{"formula": "C13H10N (C2, Z = 4, 150 K, diffraction)", "source": "measured", "unit-cell volume [Å³]": 953.3}
{"formula": "Bi2Sr2CaCu2O8 (I4/mmm, Z = 2)", "source": "measured", "unit-cell volume [Å³]": 444.8}
{"formula": "NaCuO2 (C2/m, Z = 2, diffraction)", "source": "measured", "unit-cell volume [Å³]": 91.6}
{"formula": "GdAuPb (F-43m, 12 atoms per cell)", "source": "measured", "unit-cell volume [Å³]": 311}
{"formula": "Sc3Ga2 (I4/mcm, Z = 16, diffraction)", "source": "measured", "unit-cell volume [Å³]": 1628}
{"formula": "Tb2Ru2O7 (pyrochlore, Fd-3m, Z = 8)", "source": "measured", "unit-cell volume [Å³]": 1061}
{"formula": "H4BrN (P-43m, 6 atoms per cell, diffraction)", "source": "measured", "unit-cell volume [Å³]": 64}
{"formula": "Ni2TiAl (L2_1, Fm-3m, 16 atoms per cell)", "source": "measured", "unit-cell volume [Å³]": 201.2}